Formula  Space group  System  Functional  Result  experiment
BaSb2Al2O7  R32, rhombohedral  Ga incorporated on the Al sublattice, 1 in every 8 substituted  r2SCAN meta-GGA  unit-cell edge length a 5.466 Å; unit cell dimension c 24.08 Å; average nearest-neighbor distance at the 4-coordinate dopant site 1.838 Å; lattice volume change on a per-atom basis 0.644 %  -
Zn3Ta  P-6m2, hexagonal  -  r2SCAN meta-GGA  unit-cell edge length a 2.837 Å; unit cell dimension c 8.879 Å; ρ 10.12 g/cm³; average nearest-neighbor distance ⟨d_NN⟩ 2.716 Å; average bond length from Zn to its 12 closest atoms 2.784 Å  -
Nb5Ba2O9  P4/mmm, tetragonal  F incorporated on the O sublattice (site 4 of 4), 1 in every 18 substituted  r2SCAN meta-GGA  unit-cell edge length a 4.194 Å; unit cell dimension c 12.23 Å; average nearest-neighbor distance at the 3-coordinate dopant site 2.231 Å; lattice volume change on a per-atom basis 0.624 %  -
Cu2CdGeTe4  I-42m  -  r2SCAN meta-GGA  unit-cell edge length a 6.215 Å; unit cell dimension c 11.89 Å  a = 6.121, c = 11.913 Å (stannite, 300 K)
WOF4  P-1  -  LAK  unit-cell edge length a 4.910 Å; b-axis length 8.507 Å; unit cell dimension c 8.524 Å; unit-cell parameter α 112.75 deg; unit-cell angle β 94.41 deg; unit cell angle ∠(a, b) 94.56 deg  -
Ag3Ca4Ge  R-3m, rhombohedral  at 3 gigapascals  r2SCAN meta-GGA  unit-cell edge length a 5.058 Å; unit cell dimension c 25.10 Å; ρ 4.985 g/cm³; average nearest-neighbor distance ⟨d_NN⟩ 3.071 Å; shortest Ca–X distance (X in the first shell) 3.051 Å; longest Ca–neighbour distance in the first coordination sphere 3.588 Å  -
B6NP4As  P3m1, trigonal  -  HSE06 hybrid DFT  unit-cell edge length a 3.128 Å; unit cell dimension c 15.51 Å; ρ 3.507 g/cm³; average nearest-neighbor distance ⟨d_NN⟩ 1.873 Å; shortest N–X distance (X in the first shell) 1.597 Å; longest N–neighbour distance in the first coordination sphere 1.597 Å  -
La2O6S  C2/c, monoclinic  -  HSE06+D3  unit-cell edge length a 14.251 Å; b-axis length 4.251 Å; unit cell dimension c 8.304 Å; unit-cell angle β 107.07 deg  a = 14.349, b = 4.285, c = 8.386 Å (powder, neutron and X-ray diffraction, on the paper's own axes)